LaPd2B2C [I4/mmm] by DFT-r2SCAN → V/N 13.4 A^3/atom
Li2Th(CN2)3 [P6_3/mcm] by DFT-r2SCAN → V/N 12.8 A^3/atom
SrCa5P4 [P-3m1] by DFT-HSE06 → V/N 27.6 A^3/atom
strontium nitride bromide (Sr2NBr) [R-3m] by DFT-r2SCAN → V/N 24.5 A^3/atom [experiment: volume = 24.37 Å³/atom (diffraction)]
Li5Sr2Cu3N4 [Pmmm] by DFT-r2SCAN → V/N 13.7 A^3/atom
TiRuAgCu [I-4m2] by RPBE → V/N 15.0 A^3/atom
Ba3Bi2 [P-3m1] by DFT-r2SCAN → V/N 47.0 A^3/atom
Dy3Hg3Sn2 [Cmcm] by DFT-r2SCAN → V/N 24.9 A^3/atom